First-principles data

When BaSrSbI [R3m, rhombohedral] is calculated with DFT (PBEsol) (remark: without LO-TO splitting), the top zone-centre optical mode is 125 cm^-1.
We ran LAK on ordered In0.4Ga0.6As [Imm2, orthorhombic] (+3% biaxial strain parallel to (001)) and found that its atomic volume is 27.1 Å³ per atom.
We ran r2SCAN+rVV10 and r2SCAN on CH3LaO7S [P43, tetragonal] and found that its maximum piezoelectric energy-harvesting figure of merit (FOM) is 0.93 GPa.
When a Bi self-interstitial in BiVO4 [Pbcn, orthorhombic] is calculated with HSE06 hybrid DFT, the transition level ε(3+/5+) measured from the VBM is 0.99 eV, the transition level ε(3+/5+) measured down from the CBM is 2.74 eV, the transition level ε(0/3+) measured from the VBM is 2.66 eV and the transition level ε(0/3+) measured down from the CBM is 1.08 eV.
We ran r2SCAN meta-GGA on CoSi2 [Cmce, orthorhombic] and found that its zz component of the Co electric-field-gradient tensor in its principal axis system is -1.28 ×10²¹ V/m², its EFG asymmetry parameter η at the Co site is 0.35, its size of the Co NMR quadrupolar coupling CQ is 13.0 MHz and its frequency of the uppermost Co NQR line is 2.74 MHz.
We ran r2SCAN meta-GGA on Sr2Pd2Ga [C2/c, monoclinic] and found that its partial DOS of Sr 4d states at EF per eV and Sr atom is 0.18, its partial DOS of Pd 4d states at EF per eV and Pd atom is 0.080, its partial DOS of Ga 4s states at EF per eV and Ga atom is 0.028 and its partial DOS of Ga 4p states at EF per eV and Ga atom is 0.34.
When CaCu6O6F2 [R-3m, rhombohedral] is calculated with r2SCAN meta-GGA, the total magnetic moment per atom is 0.00 μB per atom.
When a-Si68N24O8 (2.502 g/cm3) is calculated with r2SCAN+rVV10 (remark: a learned potential made the glass; this method failed its lab check; its conductivities tend to be low), the harmonic (Allen-Feldman) thermal conductivity at 600 K is 0.899 W m-1 K-1.
We ran r2SCAN+rVV10 with HSE06 band edges on C2/m CuAl(001) on I-42d AgGaS2(101) (remark: this method failed a lab check: a barrier's change between two metals on one substrate) and found that its Ec − EF at the interface is 0.80 eV and its EF − Ev at the interface is 1.47 eV.
When CdS0.8125Te0.1875/AlAs0.625Sb0.375 on InP(110) is calculated with HSE06 + SOC (remark: this method failed a lab check: barrier for electrons), the CBM of AlAs0.625Sb0.375 relative to CdS0.8125Te0.1875 is 0.943 eV.
When BaZrTeO6 [P312, trigonal] is calculated with r2SCAN+rVV10, the E_form is -2.58 eV per atom.
When Pt2Cu3Al3 [P-62m, hexagonal] is calculated with DFT-LDA, the average DOS within approximately ±0.2 eV of the Fermi level is 0.270 states/eV per atom.
When L11 CoPt is calculated with r2SCAN meta-GGA, the average interband ε₂ between 800 and 2500 nm is 40.
When W5Mo [Cmmm, orthorhombic] is calculated with r2SCAN meta-GGA, the volume-specific absorption cross-section σ_abs/V of a small sphere in H₂O (400–700 nm) is 10 μm²/μm³ and the volume-specific absorption cross-section σ_abs/V of a small sphere in H₂O (700–1350 nm) is 5.4 μm²/μm³.
When a neutral N self-interstitial in Sc3TiN4 [Cmmm, orthorhombic] (periodic cell with 32 atoms) is calculated with DFT (PBEsol), the average DOS within approximately ±0.4 eV of the Fermi level is 0.185 states/eV per atom.
We ran r2SCAN meta-GGA on La8AuZn2 [C2/m, monoclinic] and found that its dNN(La–Zn) is 3.02 Å and its dNN(La–Au) is 3.14 Å.
When I-42d AgGaTe2(110) on I-42d ZnSnSb2(110) is calculated with r2SCAN+rVV10, the interface separation work (W_sep) is 1.02 J m⁻², the shortest interatomic distance across the interface is 2.63 Å and the interfacial dipole step Δ_dip is 0.10 eV.
When a Ba self-interstitial in BaCa5Te6 [C2/m, monoclinic] is calculated with r2SCAN+rVV10 with HSE06 band edges (remark: further charges may be stable), the unpaired electron count at charge +2 is 0.00, the unpaired electron count at charge +1 is 1 and the unpaired electron count at charge 0 is 2.
We ran r2SCAN meta-GGA on BaSi [Cmcm, orthorhombic] (remark: metallic, and in good metals electrons carry most of the heat) and found that its electronic thermal conductivity from the Wiedemann–Franz law at room temperature is 11 W m-1 K-1, its B/G ratio is 1.65, its longitudinal speed of sound is 3.82 km s⁻¹, its transverse sound velocity is 2.21 km s⁻¹, its Debye velocity is 2.45 km s⁻¹, its θD is 231 K and its minimum lattice thermal conductivity κ_min is 0.46 W m-1 K-1.
When CrFeNi2 [I-4m2, tetragonal] is calculated with r2SCAN meta-GGA, the saturation magnetization is 0.097 T and the spin polarization at EF is -53 %.
When MgHg2CdSe4 [I-42m, tetragonal] is calculated with r2SCAN + SOC (remark: The undoped crystal's own electrons and holes change the coefficient by 10 μV/K or more up to 10¹⁸ per cm³ at 600 K and up to 10¹⁹ at 900 K, and the second set's often at heavier doping and lower temperature too. Those values, of which some even have their sign reversed, hang on the gap, and on giving electrons and holes the same relaxation time. r2SCAN usually makes a gap too narrow. HSE06 gives these bands a gap of 1.03 eV), the undoped a-axis Seebeck coefficient at 600 K is -395 uV/K, the undoped a-axis Seebeck coefficient at 900 K is -256 uV/K, the intrinsic c-axis thermopower at 600 K is -398 uV/K and the intrinsic c-axis thermopower at 900 K is -260 uV/K.
When Pt2RhSn [P4/mmm, tetragonal] is calculated with r2SCAN meta-GGA, the second-order elastic constant C11 is 328 GPa, the second-order elastic constant C12 is 178 GPa, the second-order elastic constant C13 is 171 GPa, the second-order elastic constant C33 is 328 GPa, the second-order elastic constant C44 is 98.5 GPa and the second-order elastic constant C66 is 114 GPa.
We ran r2SCAN meta-GGA on the (10-10) surface of Gd2Tl [P63/mmc] (ending in half a plane of Gd over GdTl) and found that its workfunction is 3.11 eV.
When Ag2CdZn3Ga2S8 [P1, triclinic] (+1.5% strain applied along the [010] axis) is calculated with r2SCAN meta-GGA, the atomic volume is 21.3 Å³ per atom.
We ran r2SCAN+DMFT at 300 K on Li2VMo3N6 [P63/mcm] (double counting: following, bands: r2scan, kelvin: 300) and found that its minimum of the magnetic-ion character at the VBM and at the CBM (DMFT, 0 if gapless or if the gap is set by a wide band) is 0.00 %.
When WOBr4 [I4, tetragonal] (evaluated at temperature T = 600 K) is calculated with r2SCAN+rVV10, the median group speed of heat-carrying modes in the direction of poorest heat conduction is 1.0 km s⁻¹ and the median lifetime of phonons carrying heat along the worst-conducting direction is 4.2 ps.
We ran B3PW91 on Ra2AuInO4 [P4/mmm, tetragonal] (-0.75% biaxial strain parallel to (110)) and found that its computed minimum vertical band gap is 3.312 eV.
When Sr2NiAuN [P4/mmm] is calculated with r2SCAN meta-GGA, the interband contribution to ε2 at 0.5 eV is 31, the interband contribution to ε2 at 0.75 eV is 22, the interband contribution to ε2 at 1 eV is 12, the interband contribution to ε2 at 1.25 eV is 9.0, the interband contribution to ε2 at 1.5 eV is 7.1 and the interband contribution to ε2 at 2 eV is 8.6.
We ran DFT (PBEsol) on SiC [Ama2, orthorhombic] and found that its atomic volume is 11.1 Å³ per atom. When SiC (R3m) is measured, the volume is 10.33 Å³/atom (diffraction).
When NaTc2Br8 [P-1] is calculated with r2SCAN+rVV10, the total magnetic moment per atom is 0.00 μB per atom.
When CuInSe2(110) [I-42d] covered by KYS2(10-14) [R-3m] is calculated with r2SCAN+rVV10 with HSE06 band edges, the VBM of KYS2 relative to CuInSe2 is -1.36 eV and the CBM of KYS2 relative to CuInSe2 is 1.15 eV.
When Sr4P [Pm-3m] is calculated with r2SCAN+rVV10, the total magnetic moment per atom is 0.22 μB per atom.